Calculated properties

[r2SCAN meta-GGA] Sn2SrBaH12 (space group R-3m) (remark: doubtful: it includes the strain energy of another functional's geometry): enthalpy of formation = -0.07 eV/atom
[DFT (PBEsol)] CuAuSe (space group Cmcm): enthalpy of formation = 0.01 eV/atom
[r²SCAN+rVV10] Al2MgSe2S2 (space group R-3m): enthalpy of formation = -1.28 eV/atom
[r²SCAN+U] NiPtO2 (space group R-3m): enthalpy of formation = -0.91 eV/atom
[r2SCAN meta-GGA] Zr3Se4 (space group Cmmm): enthalpy of formation = -1.49 eV/atom
[r²SCAN+rVV10] C14H24Cu2O22 (space group P-1): enthalpy of formation = -0.82 eV/atom
[PET-OMATPES (a learned potential that was trained on r²SCAN), at its own relaxed structure and not DFT's] MoF5 (space group C2/m): enthalpy of formation = -2.66 eV/atom [expt.: formation enthalpy -2.396 eV/atom (alkaline hydrolysis calorimetry)]
[AM05] Cd4ZnSeTe4 (space group Imm2): enthalpy of formation = -0.32 eV/atom
[r2SCAN meta-GGA] BaCoIn4 (space group Pmma): enthalpy of formation = -0.27 eV/atom
[r²SCAN+rVV10] Y4SiSbSe2 (space group P2/m): enthalpy of formation = -1.64 eV/atom
[r2SCAN meta-GGA] Cu3NiSc4 (space group P4/mmm): enthalpy of formation = -0.32 eV/atom
[r²SCAN+rVV10] In2BiTe4 (space group P4/nnc): enthalpy of formation = -0.37 eV/atom
[r2SCAN meta-GGA] VAlMgO4 (space group Cmcm): enthalpy of formation = -2.86 eV/atom
[HSE06 hybrid DFT] chalcopyrite GaAgS2 (space group I-42d): enthalpy of formation = -0.63 eV/atom [expt.: formation enthalpy -302.8 kJ/mol (298 K, EMF)]
[r²SCAN+U+rVV10] FeO2F2 (space group P-1): enthalpy of formation = -1.49 eV/atom
[r²SCAN+rVV10] Np2CrTl2S6 (space group C2/m): enthalpy of formation = -1.29 eV/atom
[r2SCAN meta-GGA] BiFrCl6 (space group R-3): enthalpy of formation = -1.13 eV/atom
[r2SCAN meta-GGA] In3Rh (space group Cmcm): enthalpy of formation = -0.34 eV/atom
[r2SCAN meta-GGA] delafossite AlAgO2 (space group R-3m): enthalpy of formation = -2.18 eV/atom
[HSE06 hybrid DFT] Zr3SiO8 (space group I-42m): enthalpy of formation = -3.39 eV/atom
[r2SCAN meta-GGA] SnGaNi (space group F-43m): enthalpy of formation = -0.24 eV/atom
[r2SCAN meta-GGA] Rh2As (space group Fm-3m): enthalpy of formation = -0.52 eV/atom
[r2SCAN meta-GGA] CuPt6Ir (space group I4/mmm): enthalpy of formation = -0.02 eV/atom
[r2SCAN meta-GGA] cubic antiperovskite Na3OCl: enthalpy of formation = -1.65 eV/atom
[B3LYP] GaMnNi2 (space group Fm-3m): enthalpy of formation = -0.39 eV/atom [expt.: formation enthalpy -119 kJ/mol (by high-temperature direct reaction calorimetry)]
[r²SCAN+U] CoZnGeO4 (space group P4122): enthalpy of formation = -1.70 eV/atom
[r²SCAN+rVV10] SrAg2NpBr8 (space group P-1): enthalpy of formation = -1.39 eV/atom
[r²SCAN+U] Ga2Mn3O8 (space group C2/m): enthalpy of formation = -2.02 eV/atom
[r2SCAN meta-GGA] Al3Si (space group P21/m): enthalpy of formation = 0.10 eV/atom
[r2SCAN meta-GGA] LuPd2Sn (space group Fm-3m): enthalpy of formation = -0.89 eV/atom
[r²SCAN+U] Ni9O14 (space group P-1): enthalpy of formation = -0.91 eV/atom
[r²SCAN+D3(BJ)] CaOCl (space group C2/m): enthalpy of formation = -2.49 eV/atom